orthorhombic Ti3Ir2CuGa2Al (No. 38); optB88-vdW; near-Fermi-level density of states (DOS, window half-width ≈ 0.2 eV) 0.458 states/eV per atom
Hf4Pd (I4/mmm); vdW-DF2; near-Fermi-level density of states (DOS, window half-width ≈ 0.2 eV) 1.072 states/eV per atom
RuPt2AuAl2 (P-4m2); DFT-LDA; near-Fermi-level density of states (DOS, window half-width ≈ 0.2 eV) 0.678 states/eV per atom
monoclinic HfTaS3Se (No. 6), isolated sheet, thickness of 3 layers; optB88-vdW; near-Fermi-level density of states (DOS, window half-width ≈ 0.2 eV) 0.385 states/eV per atom
tetragonal Ni2B (dinickel boride) (No. 140), at a pressure of 6 GPa; GGA-PBEsol; near-Fermi-level density of states (DOS, window half-width ≈ 0.2 eV) 0.594 states/eV per atom
V3Al (P4/mmm); SOGGA; near-Fermi-level density of states (DOS, window half-width ≈ 0.2 eV) 0.757 states/eV per atom; ⟨v_F⟩ 2.818 10⁵ m/s
tetragonal CoSi2 (cobalt disilicide) (No. 140), at a pressure of 6 GPa; r²SCAN; near-Fermi-level density of states (DOS, window half-width ≈ 0.2 eV) 0.310 states/eV per atom
rhombohedral Ti2Co3Ir (No. 166), [11-20], [0001] shear strain component = +2.25%; DFT-LDA; near-Fermi-level density of states (DOS, window half-width ≈ 0.2 eV) 1.414 states/eV per atom
tetragonal LaPtGe3 (No. 107), -1.5% [001] uniaxial strain; HSE; near-Fermi-level density of states (DOS, window half-width ≈ 0.2 eV) 0.212 states/eV per atom; strain-induced change in total energy 1.898 meV per atom; applied uniaxial stress (σ > 0 for tension) -2.002 GPa
hexagonal BaPtTe (No. 187); LDA (VWN); near-Fermi-level density of states (DOS, window half-width ≈ 0.2 eV) 0.197 states/eV per atom
monoclinic VIr (No. 11), with the lattice vectors of NbIr; HSE; near-Fermi-level density of states (DOS, window half-width ≈ 0.2 eV) 0.658 states/eV per atom; ⟨v_F⟩ 4.147 10⁵ m/s
TaNb2Ti2Mo (Cmmm); PBEsol+SOC; near-Fermi-level density of states (DOS, window half-width ≈ 0.2 eV) 1.532 states/eV per atom
orthorhombic BaCu2Bi4 (No. 65); vdW-DF; near-Fermi-level density of states (DOS, window half-width ≈ 0.2 eV) 0.483 states/eV per atom
ScCo2Sn (Fm-3m), +3% biaxial strain in the (001) plane, other dimensions held; DFT-LDA; near-Fermi-level density of states (DOS, window half-width ≈ 0.2 eV) 0.495 states/eV per atom; ⟨v_F⟩ 3.467 10⁵ m/s; spin polarization around the Fermi energy 58.86 %; max. atomic spin moment m_s 0.618 Bohr magnetons; vs experimental value: unstrained ScCo2Sn (Fm-3m): ordered moment 0.55 μB (for Co, magnetization at 5 K)
tetragonal Ta2Nb5 (No. 139); MS-B86bl; near-Fermi-level density of states (DOS, window half-width ≈ 0.2 eV) 1.453 states/eV per atom
tetragonal Sr2Pd2Ag (No. 127); GGA-PBEsol (remark: doubtful); near-Fermi-level density of states (DOS, window half-width ≈ 0.2 eV) 0.504 states/eV per atom
trigonal ScTi2N3 (No. 164), with the lattice vectors of ScHf2N3; r²SCAN; near-Fermi-level density of states (DOS, window half-width ≈ 0.2 eV) 0.375 states/eV per atom; intraband plasma frequency ω_p (isotropic average) 4.354 eV; basal-plane Drude plasma energy ħω_p 4.957 eV; free-carrier plasma energy in the c direction 2.784 eV; ρ_0λ averaged over transport directions 13.32 10⁻¹⁶ Ω m²; ρ_0λ within the basal plane 10.45 10⁻¹⁶ Ω m²
tetragonal InBi (indium monobismuthide) (No. 129), (110) plane strained biaxially by +0.8%; r2SCAN+D3(BJ) (remark: doubtful: the k-mesh, or the interpolation on it, may be too coarse); near-Fermi-level density of states (DOS, window half-width ≈ 0.2 eV) 0.235 states/eV per atom; ⟨v_F⟩ 5.971 10⁵ m/s
rhombohedral Zr2IrRu3 (No. 166); optB88-vdW (remark: doubtful: the average over energy may be far from the value at the Fermi level itself, and can even change the other way); near-Fermi-level density of states (DOS, window half-width ≈ 0.2 eV) 1.130 states/eV per atom
RuLiZn2 (P4/mmm); DFT-LDA; near-Fermi-level density of states (DOS, window half-width ≈ 0.2 eV) 0.408 states/eV per atom
monoclinic Y3Mg4Al2 (No. 12); r²SCAN; near-Fermi-level density of states (DOS, window half-width ≈ 0.2 eV) 0.603 states/eV per atom
SrRh3Zn2 (P6/mmm); r²SCAN; near-Fermi-level density of states (DOS, window half-width ≈ 0.2 eV) 0.975 states/eV per atom; intraband plasma frequency ω_p (isotropic average) 3.606 eV; basal-plane Drude plasma energy ħω_p 3.462 eV; free-carrier plasma energy in the c direction 3.877 eV; ρ_0λ averaged over transport directions 15.15 10⁻¹⁶ Ω m²; ρ_0λ within the basal plane 15.61 10⁻¹⁶ Ω m²
hexagonal ordered Ta0.5Nb0.5C (No. 187); optB88-vdW; near-Fermi-level density of states (DOS, window half-width ≈ 0.2 eV) 0.400 states/eV per atom
Hf2ZnN (R-3m), +2.4% biaxial strain in the (0001) plane, other dimensions held; r2SCAN+D3(BJ)-ATM; near-Fermi-level density of states (DOS, window half-width ≈ 0.2 eV) 0.341 states/eV per atom; strain-induced change in total energy 19.86 meV per atom; mean biaxial stress (tension positive) 8.292 GPa